DFT results

Task: estimate the r²SCAN result for tetragonal ZrCoNi2 [P4/mmm, No. 123].
Answer: mean Bader charge on zirconium atoms 1.54 e, mean Bader charge on cobalt atoms -0.44 e and mean Bader charge on nickel atoms -0.55 e

Task: estimate the r2SCAN+rVV10 result for glassy Al–Hf–O–N (26.1 at.% Al, 14.7 at.% Hf, 40.9 at.% O and 18.4 at.% N) (remark: a learned potential made the glass).
Answer: dens. 6.020 g/cc, elastic modulus (E) 167.897 GPa, average number of nearest neighbors per cation 4.900, bond length averaged over all bonds 1.958 Å and formation energy per atom (E_form) -2.747 eV atom⁻¹

Q: What does HSE give for GeSe2 [P21/c]?
A: The computed monolayer bandgap Eg is 2.79 eV.

Q: What does r2SCAN+U give for tetragonal Rb2KMnF6 [I4/m, No. 87]?
A: The electron effective mass in the ab plane is 8.1 m_e.

Q: What does MACE-MPA-0+D3(BJ) (machine-learned potential) give for a neutral V_{O} center (site 2 of 2) in rhombohedral LaBiAl2O6 [R3, No. 146] (40-atom cell, from the pure elements)?
A: The energy of formation is 6.07 eV.

As measured, Gd3Al5O12 (garnet, Ia-3d) has an optical gap of 5.87 eV (UV/vis absorption).
Task: estimate the HSE result for trigonal Gd3Al5O12 [P-3m1, No. 164].
Answer: computed smallest direct band-gap energy Eg,dir 5.33 eV

Task: estimate the HSE result for monoclinic Cu2(SeO3)2·H2O [P2_1/c, No. 14].
Answer: computed smallest direct band-gap energy Eg,dir 3.68 eV

Task: estimate the r2SCAN+SOC result for electrons in orthorhombic Sr2ScInS5 [Cmc2_1, No. 36].
Answer: Seebeck coefficient α for a doping density of 1e+18/cm³ at 600 K -559 uV/K, Seebeck coefficient α for a doping density of 1e+19/cm³ at 600 K -362 uV/K, Seebeck coefficient α for a doping density of 1e+20/cm³ at 600 K -178 uV/K and Seebeck coefficient α for a doping density of 1e+21/cm³ at 600 K -45 uV/K

Task: estimate the r2SCAN+rVV10 result for NbCu3Po4 [P-43m].
Answer: computed band-gap energy 0.81 eV

Experiment gives TiO2 (I41/amd) a quadrupole coupling of 4.79 MHz (for Ti, for ⁴⁹Ti, at room temperature, by nuclear magnetic resonance, on a powder). Experiment gives TiO2 (P42/mnm) a field gradient asymmetry of 0.19 (for Ti, at room temperature, by nuclear magnetic resonance, on a powder).
Q: What does r²SCAN give for TiO2-II [Pbcn]?
A: The zz component of the Ti electric-field-gradient tensor in its principal axis system is 2.93 ×10²¹ V/m², the quadrupole asymmetry parameter for titanium is 0.30, the Ti quadrupolar coupling magnitude is 17.5 MHz, the highest-frequency Ti NQR line is 3.72 MHz, the zz component of the O electric-field-gradient tensor in its principal axis system is -2.96 ×10²¹ V/m² and the quadrupole asymmetry parameter for oxygen is 0.56.

Task: estimate the r2SCAN+U result for monoclinic FeGeO3 [P2/m, No. 10].
Answer: maximum local magnetic moment 3.44 Bohr magnetons, magnetisation μ0M 0.00 T and energy gain of the FM state over the most stable alternative spin configuration -6.6 meV per magnetic atom

Task: estimate the HSE result for a Lu_{i} center in scheelite LuNbO4 [I4_1/a, No. 88].
Answer: transition level ε(+2/+3) measured from the VBM 3.43 eV, transition level ε(+2/+3) measured down from the CBM 1.92 eV, transition level ε(+1/+2) measured from the VBM 3.71 eV and transition level ε(+1/+2) measured down from the CBM 1.64 eV

Q: What does r2SCAN+rVV10 give for rhombohedral SrSnTe2 [R-3m, No. 166] (at 300 K)?
A: The single-grain lattice thermal conductivity κl (a axis, 100 nm grain) is 1.4 W/mK, the grain-interior phonon thermal conductivity parallel to b at 100 nm grain size is 1.4 W/mK and the lattice thermal conductivity along the c axis within a single 100 nm grain is 1.5 W/mK.

Q: What does r²SCAN give for orthorhombic SrCa2IrO5 [Immm, No. 71]?
A: The E_hull is 52 meV/atom, the cohesive energy is 5.46 eV atom⁻¹ and the crystallographic density Dx is 6.03 g/cc.

Q: What does r2SCAN+rVV10 give for Rb3LaEr2Te6 [C2/m]?
A: The zz component of the La electric-field-gradient tensor in its principal axis system is 2.32 ×10²¹ V/m², the quadrupole asymmetry parameter for lanthanum is 0.12, the La quadrupolar coupling magnitude is 11.5 MHz and the highest-frequency La NQR line is 2.47 MHz.

Task: estimate the HSE result for tetragonal CaRh2GaSi [I4mm, No. 107].
Answer: minimum optical phonon frequency ω_min at the Γ point (imaginary modes negative) 158.0 cm⁻¹